Computed values

r²SCAN run on Na14Zn2S9 in P-3 finished: average Bader volume of Na = 10.3 Å^3, average Bader volume of Zn = 14.4 Å^3, average Bader volume of S = 44.1 Å^3
ensemble Monte Carlo (on r2SCAN's valleys corrected by HSE06, with an input set by hand) run on chalcopyrite MgGeAs2, bands: hse06, direction: fastest, kelvin: 300, field: 100, length: 50, height: 0.55 (remark: with an input chosen by hand) finished: electron peak velocity v_peak = 1.81 10⁷ cm/s, electric field to reach 90% of the maximum electron drift velocity = 7.3 kV/cm, field Ep at the maximum of the electron velocity-field characteristic = 10 kV/cm, relative decrease in electron velocity between the peak-velocity field and twice that field = 35 %, electron drift velocity under an applied field of 100 kV/cm = 0.49 10⁷ cm/s, average electron energy at 100 kV/cm = 0.604 eV
GGA-PBEsol run on calcium zirconium oxide (CaZrO3) in R3c, #161, (11-20) face, 11.3 Å thin film finished: E_vac − E_VBM = 6.0 eV
mTASK run on gallium aluminum arsenide (Ga4AlAs5) in I-4, #82 finished: electron effective mass m* = 0.10 m_0
HSE run on PS3F in Pc, #7 finished: ε∞ = 3.74, real part of the refractive index = 1.93, birefringence magnitude = 0.170, R (below Eg) = 0.101, electronic polarizability = 12.8 Å³ per formula unit
r2SCAN+U run on yttrium nickel chromium oxide (Y4NiCr3O12) in P-1, #2 finished: O 2p orbital occupancy per atom = 5.0, occupied O 2p band centre relative to the VBM = -3.33 eV
r²SCAN run on intermetallic Ti2Mn4Ga3 in C2/m, #12 finished: resistivity–mean free path product along the worst axis = 155 ×10⁻¹⁶ Ω m²
r²SCAN run on intermetallic TiCuSn in I4/mmm, #139 finished: width of the hyperbolic region = 0.00 eV, average imaginary part of the interband relative permittivity (800–2500 nm) = 26
r2SCAN with HSE06's shift run on Ga15Ge41Te22Se22 glass (remark: a learned potential made the glass; this method failed a lab check: Tauc gap, between like materials) finished: computed Tauc gap = 0.632 eV
r²SCAN run on B2 FeCo, calculated at 300 K finished: third-order force as a percentage of the second-order force for classical thermal displacements = 11, percentage share of four-phonon interactions in the scattering of heat-conducting phonons = 21, tunnelling contribution as a percentage of thermal conductivity = 0.00
r2SCAN+U run on cesium thallium neptunium iodide (CsTl2NpI8) in P-1, #2 finished: average partial charge on cesium by Bader partitioning = 0.86 e, average partial charge on thallium by Bader partitioning = 0.65 e, average partial charge on neptunium by Bader partitioning = 1.94 e, average partial charge on iodine by Bader partitioning = -0.51 e
r2SCAN with spin–orbit coupling run on BTe in R-3m, #166, free carriers (electrons) finished: 300 K Seebeck coefficient when doped to 1e+18 carriers per cubic centimeter = -494 μV/K, 300 K Seebeck coefficient when doped to 1e+19 carriers per cubic centimeter = -303 μV/K, 300 K Seebeck coefficient when doped to 1e+20 carriers per cubic centimeter = -164 μV/K, 300 K Seebeck coefficient when doped to 1e+21 carriers per cubic centimeter = -73 μV/K
r²SCAN run on nickel gallium silicide (Ni4GaSi) in Pmc21, #26 finished: Si 3p orbital occupancy per atom = 3.0, centroid of the occupied Si 3p PDOS (EF = 0) = -4.87 eV
PET-OMat-S (machine-learned potential) run on YMn2Si in R3m, neutral Si vacancy, 32-atom cell, from the pure elements finished: ΔEf = 2.9 eV
r²SCAN run on Zr3Mn8In in P3m1 finished: G-modulus = 66.0 GPa, Young's modulus E = 154 GPa, Poisson's ratio (μ) = 0.17, crystal density = 6.94 g cm⁻³, bulk modulus (K) = 77.2 GPa, universal anisotropy index A^U = 0.07
r2SCAN+rVV10 run on gold cadmium gallium oxide (AuCd2GaO4) in I-42m, #121 finished: average volume per atom = 15 Å³ per atom
r²SCAN run on thallium copper hafnium sulfide (TlCuHfS3) in Cmcm, #63 finished: electron Fröhlich parameter αe = 1.87, electron polaron binding energy = 48 meV, electron polaron effective mass = 1.0 m_0, Fröhlich coupling constant α for holes = 2.12, h⁺ polaron binding energy = 53 meV, h⁺ polaron eff. mass = 1.4 m_0
r²SCAN run on hafnium titanium nitride (HfTi3N4) in Pm-3m, #221 finished: ρ(300 K) for 8 nm × 8 nm wire from r2SCAN = 25.8 μΩ cm
strained cells' stresses (r2SCAN+rVV10) run on CdP4 in P21/c finished: longitudinal elastic constant supplied to AMSET = 112 GPa
r²SCAN run on Ba2PdCmO6 in Fm-3m, #225 finished: formation energy = -2.4 eV/atom
r²SCAN run on antiperovskite Co3AlC finished: G-modulus = 122 GPa, Young's modulus E = 310 GPa, Poisson's ratio (μ) = 0.27, crystal density = 6.97 g cm⁻³, bulk modulus (K) = 223 GPa, universal anisotropy index A^U = 0.28
r2SCAN+rVV10 run on cobalt palladium tantalum selenide (Co2PdTa4Se12) in C2/m, #12 finished: average partial charge on cobalt by Bader partitioning = 0.24 e, average partial charge on palladium by Bader partitioning = 0.11 e, average partial charge on tantalum by Bader partitioning = 1.76 e, average partial charge on selenium by Bader partitioning = -0.63 e
G₀W₀@r2SCAN run on ilmenite-type NiMnO3 in R-3, start: r²SCAN finished: G₀W₀(r²SCAN) bandgap = 2.41 eV, minimum direct quasiparticle gap within a single spin channel (G_0W_0, r²SCAN starting point) = 2.47 eV, splitting between majority- and minority-spin conduction band minima in r²SCAN-based G0W0 = 0.11 eV, VBM spin splitting from G0W0 with an r2SCAN starting point = 0.29 eV [experiment: NiMnO3 (rhombohedral, R-3): band gap 2.2 eV (nanostructure, UV-visible absorption)]
HSE run on As2S5 in C2/c, #15 finished: computed electronic band gap = 2.2 eV [experiment: As2S5 (amorphous): optical gap 2.2 eV (optical absorption edge)]